Computed values

According to r²SCAN+rVV10, MgInGaS$_4$ (space group I-4) has a ΔE$_f$ of -1.0 eV/atom.

According to r²SCAN+rVV10, zinc diarsenide (space group I4$_1$/amd) has a ΔE$_f$ of -0.1 eV/atom. Experimentally, ZnAs2 (P21/c) has a formation enthalpy of -73.61 kJ/mol, or -0.2543 eV/atom (emf of a molten-salt cell).

According to r2SCAN, TiNbN$_3$ (space group Cmcm) has a ΔE$_f$ of -1.3 eV/atom.

According to r²SCANh, LiBiO$_2$ (space group Ibam) has a ΔE$_f$ of -1.6 eV/atom.

At the r²SCAN+rVV10 level, NaAg2BiCl6 (space group R-3) shows a ΔE$_f$ of -1.2 eV/atom.

At the RPBE level, TaMoCAs (space group P3m1) (remark: doubtful: it includes the strain energy of another functional's geometry) shows a ΔE$_f$ of -0.1 eV/atom.

At the r2SCAN level, ScMgAl$_2$ (space group Fm-3m) shows a ΔE$_f$ of -0.2 eV/atom.

At the r2SCAN level, Hf$_3$AlN (space group Cmcm) shows a ΔE$_f$ of -1.1 eV/atom.

At the PBEsol level, MgCuP (space group P63/mmc) shows a ΔE$_f$ of -0.4 eV/atom.

According to r²SCAN+rVV10, NaSrN (space group C2/m) has a ΔE$_f$ of -0.4 eV/atom.

At the r2SCAN level, Ru$_8$B$_7$P (space group Amm2) shows a ΔE$_f$ of -0.3 eV/atom.

At the r2SCAN level, YNiAsH (space group P3m1) shows a ΔE$_f$ of -1.0 eV/atom.

According to r²SCAN+D4, Si$_3$(NH$_3$)NH$_4$Br$_7$ (space group P1) has a ΔE$_f$ of -0.6 eV/atom.

According to PBE, Ti$_3$NiB$_2$ (space group Pmmm) has a ΔE$_f$ of -0.7 eV/atom.

According to r²SCAN+rVV10, SrTiN2 (space group P4/nmm) has a ΔE$_f$ of -1.7 eV/atom.

According to r2SCAN, WRe$_3$AlB$_4$ (space group Imm2) has a ΔE$_f$ of -0.2 eV/atom.

According to r²SCAN+rVV10, AcSnI (space group C2/m) has a ΔE$_f$ of -1.2 eV/atom.

At the LDA level, Ti$_2$CuIn (space group I4/mmm) (remark: doubtful: it includes the strain energy of another functional's geometry) shows a ΔE$_f$ of -0.2 eV/atom.

At the r2SCAN level, TaAl (space group P4/mmm) shows a ΔE$_f$ of -0.3 eV/atom. Experimentally, TaAl (phase not stated) has a formation enthalpy of -19.2 kcal/mol (298 K).

At the r2SCAN level, Na2CdS2 (space group P42/nmc) shows a ΔE$_f$ of -1.0 eV/atom.

At the r2SCAN level, CsLiSe (space group P2$_1$3) shows a ΔE$_f$ of -1.3 eV/atom.

At the r2SCAN level, AcTc$_4$Si$_2$ (space group Cmmm) shows a ΔE$_f$ of -0.5 eV/atom.

At the r2SCAN level, Au$_3$TlBi$_2$ (space group P-6m2) shows a ΔE$_f$ of 0.0 eV/atom.

According to r2SCAN, CrPSe3 (space group C2/m) has a ΔE$_f$ of -0.4 eV/atom.